First-principles data

* TaVAl [Imma]: r²SCAN mean Bader basin volume (Ta) 18.9 Å³, mean Bader basin volume (V) 13.5 Å³, mean Bader basin volume (Al) 11.5 Å³
* Cu (110) [Fm-3m]/PbO (100) [Pbcm] interface: r2SCAN+rVV10 (remark: this method failed a lab check: work of separation) work of separation 0.81 J/m²
* L12 Mg3In [Pm-3m]: HISS lowest optical phonon at the zone centre (negative if imaginary) 130.9 cm⁻¹
* Na2MoS4 [P21/m]: r2SCAN+rVV10 calculated band gap 1.39 eV
* lead zirconate (PbZrO3) [Pnma]: r²SCAN volume 14.1 Å³ per atom; vs experimental value: PbZrO3 (Pbam): volume = 14.27 Å³/atom (100 K, diffraction)
* Cs2Pm2HfTe6 [C2/m]: HSE06 (remark: 4f levels left out) calculated least direct gap 2.14 eV, calculated band gap with spin-orbit coupling 1.21 eV, calculated least direct gap with spin-orbit coupling 1.79 eV
* PtCu [P4/nmm]: PBEsol density of states within about 0.2 eV of the Fermi level 0.844 states/eV per atom, mean Fermi velocity 4.063 10⁵ m/s, shear modulus (Hill average) 74.56 GPa, Young's modulus (Hill average) 201.1 GPa, elastic constant C11 349.6 GPa, elastic constant C12 149.3 GPa
* kyawthuite (bismuth antimonate) [C2/c]: r²SCAN r2SCAN gap without the coupling 3.36 eV
* BaSr2MoN4 [Pmn21]: r²SCAN (remark: signs depend on the cell's orientation) Pockels coefficient (r33) 6.58 pm/V, Pockels coefficient (r23) -2.63 pm/V, Pockels coefficient (r13) -2.06 pm/V, Pockels coefficient (r51) -1.98 pm/V, Pockels coefficient (r42) -1.86 pm/V
* Cu2HgSnS4 [I-42m], dilute limit of Co doping: r²SCAN (remark: it replaces Hg; with a chemical potential of 0.0 eV for the replaced atom) heat of solution from its element -0.49 eV
* Ta2VSi2 [P4/mbm], (100) surface, 12.9 Å film: r²SCAN calculated band gap 0.00 eV
* Zn3BeSe4 [P-43m], substitutional lithium impurity at the zinc site: r2SCAN with HSE06 band edges (remark: further charges may be stable) unpaired electrons (charge 0) 1, unpaired electrons (charge -1) 0.00
* Sr6RhIr [Amm2]: r2SCAN+rVV10 volume 36.2 Å³ per atom
* BaPt2Ge2 [Cmcm]: r²SCAN interband ε2 (0.5 eV) 12, interband ε2 (0.75 eV) 12, interband ε2 (1 eV) 14, interband ε2 (1.25 eV) 15, interband ε2 (1.5 eV) 17, interband ε2 (2 eV) 21
* MgAg2MnO4 [P2/m]: mBJ magnetic moment 0.38 μB per atom
* ZrRhAl [Pnma]: r²SCAN field gradient Vzz (Zr) 4.91 ×10²¹ V/m², field gradient's asymmetry (Zr) 0.28, quadrupole coupling size (Zr) 20.9 MHz, highest NQR line (Zr) 6.17 MHz, field gradient Vzz (Rh) 13.6 ×10²¹ V/m², field gradient's asymmetry (Rh) 0.54
* MgCoF4 [I41md]: r2SCAN+U bulk over shear modulus 2.55, longitudinal sound speed 6.54 km/s, transverse sound speed 3.32 km/s, mean sound speed 3.72 km/s, Debye temperature 494 K, minimum lattice thermal conductivity 1.5 W/(m K)
* Zr4Zn3 [I4/mmm]: r²SCAN mean interband ε2 from 800 to 2500 nm 39
* ordered CdSe0.2Te0.8 [I-4], +6.75% shear strain between [110] and [001]: bond-order (force field) energy relative to the unstrained cell 9.756 meV/atom, shear stress 1.412 GPa
* Zr2Cu2Ga [Immm]: r²SCAN magnetisation 0.16 T, spin polarisation at Fermi level 23 %
* celestine (SrSO4) [Pnma]: PET-OMATPES (a learned potential that was trained on r2SCAN), at its own relaxed structure and not DFT's formation energy -2.42 eV per atom; vs experimental value: formation enthalpy = -1453.1 kJ/mol (298 K)
* TaPd6Zn [P4/mmm], at 9 GPa: r²SCAN change in volume -4.103 %
* B3 aluminum arsenide, hydrogen-beryllium pair (H_i–Be_Al): HSE06 (remark: Be_Al–H_i(-2) is lower with its parts further apart) net spin moment (charge -2) 0 μB
* Li3Sr2YbBiSb2 [Amm2]: r2SCAN+rVV10 electrons per atom (filled shells, Yb 5d) 1.7, electrons per atom (filled shells, Yb 4f) 13.9, band centre from the valence band top (filled shells, Yb 4f) -0.08 eV, electrons per atom (filled shells, Bi 6s) 1.7, band centre from the valence band top (filled shells, Bi 6s) -11.18 eV, electrons per atom (filled shells, Bi 6p) 4.6